Computed values

## rhombohedral CaScS₂ in R3̄m, rhombohedral
mBEEF results
density of states within about 0.2 eV of the Fermi level: 0.441 states/eV per atom
mean Fermi velocity: 4.888 10⁵ m/s

## orthorhombic CuScHfSe₄ in Imma, orthorhombic, Zr(Sc) center
r²SCAN with HSE06 band edges results
remark: further charges may be stable
transition level above valence band (+1/0): 0.58 eV
transition level below conduction band (+1/0): 0.01 eV

## monoclinic ZnRhF₅ in C2/c, monoclinic, S(F) center, site 4e at 0 0.12 0.25, in the growth that favours it most
r²SCAN with HSE06 band edges results
formation energy with Fermi level in mid gap: 0.90 eV

## monoclinic BiNiO₃ in P2₁/c, monoclinic, (001) surface
r²SCAN+rVV10 results
surface energy: 1.13 J/m2

## MgF2 in Pbcn, Al on Mg's site
r²SCAN with HSE06 band edges results
remark: further charges may be stable
unpaired electrons (charge +1): 0.00
unpaired electrons (charge 0): 1

## rhombohedral Pb₅Se₄Te in R3̄m, rhombohedral
GFN1-xTB (tight binding) results
volume: 26.8 Å³/atom

## HfTiS4 in Pmn21
HSE12 results
calculated band gap: 1.39 eV

## trigonal CaMg₂P₂ in P3̄m1, trigonal, electron carriers
HSE06 + SOC results
highest power factor over relaxation time (300 K): 19 ×10¹⁰ W/(m K² s)
highest power factor over relaxation time (600 K): 48 ×10¹⁰ W/(m K² s)
highest power factor over relaxation time (900 K): 80 ×10¹⁰ W/(m K² s)

## SiC in Imm2, +0.8% biaxial strain in the (100) plane
AM05 results
calculated band gap: 0.45 eV
experimental value: unstrained SiC (4H, P63mc): band gap 3.2 eV (scanning tunnelling spectroscopy)

## CaLaAgTe3 in P21/m, Ag vacancy, in the growth that favours it most
r²SCAN+rVV10 with HSE06 band edges results
formation energy with Fermi level in mid gap: 0.52 eV

## hexagonal TiNiZn in P6̄2m, hexagonal
r2SCAN results
interband ε2 (0.5 eV): 99
interband ε2 (0.75 eV): 42
interband ε2 (1 eV): 26
interband ε2 (1.25 eV): 26
interband ε2 (1.5 eV): 27
interband ε2 (2 eV): 28

## tetragonal La₂Pd₂In in P4/mbm, tetragonal
r2SCAN results
plasma frequency: 3.40 eV
rms Fermi velocity: 4.04 ×10⁵ m/s
resistivity times mean free path: 18.7 ×10⁻¹⁶ Ω m²
lowest plasma frequency: 3.24 eV
highest plasma frequency: 3.69 eV
resistivity times mean free path along best axis: 17.5 ×10⁻¹⁶ Ω m²